| Formula | Symmetry | Case | Method | Remark | Result | observed |
|---|---|---|---|---|---|---|
| HfTi | Pm-3m | - | DFT-PBEsol | - | magnetic moment 0.0 μB/atom | - |
| La4Ga6O15 | Cm | - | DFT (r2SCAN) | without LO-TO splitting | highest optical phonon frequency at Γ 761 cm^-1 | - |
| SrNiHf2N4 | Cmcm | - | DFT (r2SCAN) | - | size of the spin moment per nickel atom with spin-orbit interaction included 1.10 Bohr magnetons | - |
| Hg2P3Cl | C2/c | free holes | HSE06 + spin-orbit coupling | - | maximum power factor divided by relaxation time at 300 K 6.8 ×10¹⁰ W/(m K² s); maximum power factor divided by relaxation time at 600 K 19 ×10¹⁰ W/(m K² s); maximum power factor divided by relaxation time at 900 K 33 ×10¹⁰ W/(m K² s) | - |
| a-Ge40As26Se34 | - | - | r2SCAN+rVV10 | a learned potential made the glass; its conductivities tend to be high | minimum thermal conductivity at 300 K (Cahill-Pohl model) 0.39 W/m-K; Cahill-Pohl lower limit to the thermal conductivity at high T 0.41 W/m-K; v_L 3.03 km/s; shear wave velocity 1.70 km/s | - |
| Cu3NbTe2Se2 | Cmm2 | - | r2SCAN+rVV10 | - | minimum copper–selenium bond distance d_min 2.44 angstrom; minimum niobium–selenium bond distance d_min 2.45 angstrom; minimum copper–tellurium bond distance d_min 2.57 angstrom | - |
| Cd2HgSSe2 | P3m1 | - | DFT (LDA) | - | calculated bandgap energy 0.0 eV | - |
| Sr3CaO4 | Cmmm | interstitial O | r2SCAN with HSE06 band edges | - | ZPL for capture of a valence-band hole (initial charge state -2) 2.64 eV; relaxation energy E_rel (hole capture, initial charge -2) 1.22 eV; average phonon energy for hole capture in charge state -2 38 meV; Huang–Rhys factor S (lower bound, hole capture, q = -2) 31.8; ΔE_b (classical, nonradiative hole capture, q = -2) 0.41 eV; emission maximum assuming radiative hole capture by a center of charge -2 1.42 eV | - |
| Zn4NiS5 | C2 | - | DFT (r2SCAN) | - | magnetic moment 0.0 μB/atom | - |
| Ba2NCl | R3m | - | r2SCAN+rVV10 | - | hole effective mass in the ab plane 4.9 m₀; effective hole mass along the crystallographic c axis 44 m₀ | - |
| As2Te2O9 | Cc | - | DFT (r2SCAN) | - | RI for light linearly polarised in the direction θ = 15° (from z), φ = 0° (from x) 1.919; refractive index n_b (E ∥ b) 1.975; RI for light linearly polarised in the direction θ = 75° (from z), φ = 180° (from x) 2.076 | - |
| UGe3 | Pm-3m | - | rVV10 | - | cell volume per atom 19 A^3/atom | volume = 18.60 Å³/atom (diffraction) |
| F-43m TiPtGe(110) on F-43m GaAs(110) | - | - | r2SCAN+rVV10 | - | ideal work of separation 2.48 J m⁻²; closest atomic contact across the interface 2.50 angstrom; interface dipole potential 0.395 eV | - |
| Y4MgAl3 | P4/mmm | - | DFT (r2SCAN) | - | ρλ product along the least favorable axis 23.1 ×10⁻¹⁶ Ω m² | - |
| LaScSb | P4/nmm | - | r2SCAN+rVV10 | - | calculated bandgap energy 0.0 eV | - |
| CoFe3Cr2(PO4)6 | R3 | - | r2SCAN+U | - | shear modulus G 60.8 GPa; elastic modulus (E) 162 GPa; Poisson's ratio 0.33; calculated density 3.55 g/cm^3; K 156 GPa; universal anisotropy index A^U 0.08 | - |
| CaCuPN | P4/nmm | - | DFT-PBEsol | - | lowest optical phonon frequency at Γ (imaginary shown as negative) 133.5 cm^-1; e-ph resistivity at 300 K (I ∥ ab) 9.249 μΩ-cm; phonon contribution to the c-axis resistivity at 300 K 97.82 μΩ-cm; λ 0.212; average distance an electron travels between collisions at 300 K 15.07 nm | - |
| Pd3GaSn | P2_1/m | - | DFT (r2SCAN) | - | perceptual lightness L* 80; a* 0.00; b* value 8; C* (CIELAB color) 8 | - |
| Li2TlAlSe4 | I-4 | -2% (001) biaxial strain | DFT (r2SCAN) | - | cell volume per atom 25 A^3/atom | - |
| Ge4SeTe3 | Pm | under an applied pressure of 2 GPa | evGW0@r2SCAN | - | calculated minimum direct band gap 0.402 eV | - |
| VCr5Ge2 | P-4m2 | - | DFT (r2SCAN) | - | R(450 nm) 65 %; R(550 nm) 64 %; R(633 nm) 65 %; R(650 nm) 65 % | - |
| CrRh3 | Pm-3m | Mo substituting for Cr, 1 in 8 | DFT (LDA) | doubtful: it includes the strain energy of another functional's geometry | substitutional energy -0.6 eV | - |
| Te incorporated on the As sublattice at the In0.25Ga0.75As-on-GaAs(001) interface | - | 1.56×10¹⁴ cm⁻² | hybrid DFT (HSE06) | - | energy for As-site substitution in the GaAs interior with respect to the main interfacial site 0.07 eV; energy at the As site in the second atomic layer of GaAs relative to the main interface site 0.03 eV; energy difference ΔE for As-site substitution in the first In0.25Ga0.75As atomic layer, measured from the main interface site 0.00 eV; energy for As-site substitution in the In0.25Ga0.75As interior with respect to the main interfacial site -0.05 eV | - |
| HfZr3S8 | R-3m | - | r2SCAN+rVV10 | - | 5d orbital population per Hf atom (occupied states) 2.6; 4d orbital population per Zr atom (occupied states) 2.6; 3p orbital population per S atom (occupied states) 4.6; DOS-weighted average of E − E_VBM over occupied S 3p states -2.32 eV | - |
| Hf3Zn11 | Immm | (010) face | the study of adsorption in BEEF-vdW (on RPBE's structures) | - | Bayesian error estimate σ for the adsorption energy of hydrogen (BEEF-vdW) 0.09 eV; Bayesian error estimate σ for the adsorption energy of nitrogen (BEEF-vdW) 0.39 eV; BEEF-vdW ensemble uncertainty in the adsorption energy difference between H and N 0.33 eV | - |
| CuAu2ZnAl | P2_1/m | - | DFT (r2SCAN) | - | perceptual lightness L* 85; a* 2; b* value 1; C* (CIELAB color) 2 | - |
| amorphous 62SnO2·38ZnO | - | - | r2SCAN+rVV10 | a learned potential made the glass; this method failed its lab check; its conductivities tend to be low | thermal conductivity (Allen-Feldman, 600 K) 0.906 W/m-K | - |
| HfTa2S2Se4 | P3m1 | - | r2SCAN+rVV10 | doubtful: it includes the strain energy of another functional's geometry | formation energy -1.2 eV per atom | - |
| I4/m Ta4N5(001) on P213 RuSi(100) | - | - | r2SCAN+rVV10 | this method failed a lab check: work of separation | ideal work of separation 2.91 J m⁻² | - |
| PrPS | Pnma | - | BSE on r2SCAN | - | linear dichroism in P K-edge XAS 0.48 Mb; redshift of the first phosphorus K-edge peak from the conduction band onset by the Bethe-Salpeter equation -0.1 eV | - |
| Na2SrMgBi2 | Pmc2_1 | - | r2SCAN+rVV10 | - | formation energy -0.7 eV per atom | - |
| Zr2Rh5Sn | Pbam | - | DFT (r2SCAN) | - | principal EFG component V_zz at the Zr site -1.69 ×10²¹ V/m²; EFG asymmetry parameter η at the Zr site 0.07; magnitude of the Zr quadrupole coupling constant 7.21 MHz; highest NQR transition frequency for Zr 2.16 MHz; principal EFG component V_zz at the Sn site 5.30 ×10²¹ V/m²; EFG asymmetry parameter η at the Sn site 0.75 | - |